Se3 Tl2 (space group C2/c, no. 15), CB electrons / r²SCAN+SOC (remark: The undoped crystal's own electrons and holes change the coefficient by 10 μV/K or more up to 10¹⁸ per cm³ at 900 K, and the second set's often at heavier doping and lower temperature too. Those values hang on the gap, and on giving electrons and holes the same relaxation time. r2SCAN usually makes a gap too narrow. HSE06 gives these bands a gap of 0.97 eV) / maximum power factor per unit relaxation time (PF/τ) for Seebeck magnitudes ≥ 100 μV/K at 300 K 8.6 ×10¹⁰ W/(m K² s) / maximum power factor per unit relaxation time (PF/τ) for Seebeck magnitudes ≥ 100 μV/K at 600 K 37 ×10¹⁰ W/(m K² s)
H2 Hf1 O6 P2 (space group P-3, no. 147) / r²SCAN+rVV10 / energy above hull (E_hull) 0.0 meV atom⁻¹ / cohesive energy (E_coh) 5.59 eV atom⁻¹ / ρ 4.19 g cm⁻³ / formation enthalpy with spin-orbit coupling -2.355 eV atom⁻¹
Ac1 Na3 Pm2 S6 (space group C2/m, no. 12) / r²SCAN+rVV10 / enthalpy of formation -2.10 eV atom⁻¹
Al1 Ni9 Zn2 (space group P4/mmm, no. 123) / r2SCAN / d ln M/d ln V 0.96 / bulk modulus 196 GPa
rutile FeF2 (space group P42/mnm, no. 136) / r²SCAN+U / enthalpy of formation -2.54 eV atom⁻¹; vs measured: formation enthalpy -715 kJ/mol, or -2.47 eV/atom (powder, 298.15 K, solid-electrolyte EMF at 897-1098 K)
Ga2 Pt2 Y1 (space group I4/mmm, no. 139) / r2SCAN / gallium 4p occupation number per atom 2.2 / centroid of the occupied Ga 4p PDOS (EF = 0) -4.14 eV
Ba4Hf3TiO12 (space group Amm2) / r²SCAN shifted to the HSE06 gap / zero-frequency electronic refractive index 2.04 / high-frequency dielectric constant ε∞ 4.16 / n at 589 nm 2.08 / zero-frequency electronic birefringence Δn(0) 0.021 / birefringence at 589 nm 0.024 / reciprocal dispersive power 37
CoAl4B2O10 (space group P21/c), at 300 K / r²SCAN+U / cubic force at classical thermal amplitudes (% of harmonic) 11 / four-phonon percentage of the total scattering rate of heat-carrying phonons 3 / percentage of lattice thermal conductivity from wave-like tunnelling 6